We ran r²SCAN+rVV10 on Ag2CdSnTe3S [Cm] and found that its d_NN(Sn–S) is 2.46 Å, its d_NN(Ag–S) is 2.50 Å, its d_NN(Cd–S) is 2.59 Å, its d_NN(Ag–Te) is 2.76 Å and its d_NN(Sn–Te) is 2.76 Å.

When ScPdCu [Cmcm] is calculated with r2SCAN meta-GGA, the EFG V_zz (Sc) is -1.62 ×10²¹ V/m², the (V_xx − V_yy)/V_zz at the Sc site is 0.94, the abs(C_Q) for Sc is 8.60 MHz, the highest Sc NQR frequency is 1.67 MHz, the EFG V_zz (Pd) is -7.90 ×10²¹ V/m² and the (V_xx − V_yy)/V_zz at the Pd site is 0.45.

We ran r²SCAN+rVV10 on the (01-1) surface plane of C7H8CuIN2O [P-1] (outermost layer H (out of OH2), subsurface OH (out of OH2) and CH, from the bulk band edges) and found that its surface electron affinity χ is 2.96 eV.

We ran r2SCAN meta-GGA on Hg2AgF6 [P4_2/mnm] and found that its heat of formation is -1.47 eV/atom.

When hexagonal DyO3H3 is calculated with r2SCAN meta-GGA, the vibrational Helmholtz energy A_vib at 50 K is 164 meV per atom, the vibrational Helmholtz energy A_vib at 100 K is 163 meV per atom, the vibrational Helmholtz energy A_vib at 200 K is 156 meV per atom, the vibrational Helmholtz energy A_vib at 298 K is 144 meV per atom, the vibrational Helmholtz energy A_vib at 600 K is 75 meV per atom and the vibrational Helmholtz energy A_vib at 1000 K is -62 meV per atom.

When MgCaF4 [Cmc2_1] is calculated with r2SCAN meta-GGA, the occupation n_2p per F atom is 5.8 and the centroid of the occupied F 2p PDOS (E_VBM = 0) is -1.27 eV.

We ran r²SCAN, against HSE06's band edges on the Ag interstitial in Ca6Ge2O [P2_1/c] and found that its E_C − E_D is 0.25 eV, its acceptor level position above E_v is 0.71 eV and its ionization energy of the deepest defect level, measured from the nearer band edge is 0.25 eV.

When ZnHgSeS [R3m] is calculated with r²SCAN+rVV10, the density-of-states mass of conduction electrons is 0.075 m_0, the N_C (300 K) is 5.1e+17 cm⁻³, the energy distance from the lowest conduction band to the next is 1.97 eV, the effective mass of a hole (m*_h) is 0.61 m_0, the hole DOS mass m_dh is 1.4 m_0 and the hole effective density of states (Nv) at 300 K is 4.1e+19 cm⁻³.

When wurtzite AlSb [P6_3mc] is calculated with AFQMC, the cohesive energy (E_coh) is 3.490 eV/atom. When AlSb (ZnS type, F-43m) is measured, the cohesive energy is 160 kcal/mol, or 3.47 eV per atom (atomization enthalpy at 298 K, thermochemical cycle).

When PtIrMo2 [Pmmm] is calculated with r2SCAN meta-GGA, the reflectance at 450 nm is 62 %, the reflectance at 550 nm is 64 %, the reflectance at 633 nm is 64 % and the reflectance at 650 nm is 65 %.

When Cr3PbS5 [C2/m] is calculated with r2SCAN meta-GGA, the d_NN(Cr–S) is 2.35 Å and the d_NN(Pb–S) is 2.76 Å.

We ran r²SCAN+rVV10 and r²SCAN on β-GaS [P6_3/mmc] and found that its electron Fröhlich coupling constant is 0.568, its electron polaron binding energy is 25 meV, its electron polaron effective mass is 0.56 m_0, its hole Fröhlich coupling constant is 0.745, its stabilisation energy of the hole polaron is 33 meV and its polaronic hole mass is 0.63 m_0.

When ZrGa on Ge(001) is calculated with r2SCAN meta-GGA, the interface energy is 0.03 J/m^2.

When antisite Ba on the Y sublattice in Y2Ba2O5 [C2/m] is calculated with r²SCAN with HSE06 band edges (remark: further charges may be stable), the full width at half maximum of the emission band at 300 K for electron capture at charge 0 is 0.62 eV.

We ran rVV10 on MgGeO3 [P2_1/m] and found that its theoretical VBM–CBM gap is 2.63 eV. Experiment gives MgGeO3 (Pbca) an optical gap of 5.68 eV (polycrystal, 295 K, diffuse reflectance).

We ran r2SCAN meta-GGA on AlNbTiN [P-6m2] and found that its cell volume per atom is 13.6 Å^3/atom.

When chalcopyrite CuGaSe2 [I-42d] is calculated with HSE06 + SOC, the Seebeck coefficient at zero doping and T = 900 K is -490 uV/K.

When C14H12N4O2S [P-1] is calculated with r²SCAN+rVV10, the heat of formation is -0.07 eV/atom.

When MgSiP2 [P-4m2] is calculated with r2SCAN meta-GGA, the cell volume per atom is 20.8 Å^3/atom. In the lab, MgSiP2 (I-42d) shows a volume of 20.65 Å³/atom (diffraction).

We ran r2SCAN meta-GGA on SnGa3In3 [P6_3/m] and found that its occupation n_5s per In atom is 1.3, its DOS-weighted average of E − E_F over occupied In 5s states is -4.42 eV, its occupation n_5p per In atom is 1.6, its DOS-weighted average of E − E_F over occupied In 5p states is -4.00 eV, its occupation n_4s per Ga atom is 1.3 and its DOS-weighted average of E − E_F over occupied Ga 4s states is -5.06 eV.

When Sb on the Ge site in yavapaiite-type BaGeP2O8 is calculated with r²SCAN with HSE06 band edges, the zero-phonon line for hole capture in charge state -1 is 3.50 eV, the reorganization energy for hole capture by the q = -1 defect is 1.64 eV, the mean phonon energy of the q → q + 1 hole-capture transition with q = -1 is 64 meV, the emission peak energy for radiative hole capture in charge state -1 is 1.86 eV and the PL FWHM (300 K, hole capture, initial charge -1) is 0.83 eV.

When Ni5PdPtFe [P4/mmm] is calculated with r2SCAN meta-GGA, the heat of formation is -0.06 eV/atom.

When Bi2ErTl3S6 [C2/m] is calculated with r²SCAN+rVV10 shifted to the HSE06 gap, the b-axis refractive index at 589 nm is 3.77, the n at 589 nm along the indicatrix axis 48° from the crystallographic c axis is 3.78 and the RI at 589 nm (vibration direction 31° from a) is 3.81.

When C8H12O2 [P-1] is calculated with r²SCAN+rVV10, the B/G is 1.97, the compressional wave velocity is 3.86 km/s, the speed of sound (transverse waves) is 2.13 km/s, the average speed of sound is 2.37 km/s, the T_Debye is 354 K and the minimal lattice thermal conductivity (k_min) is 1.1 W/mK.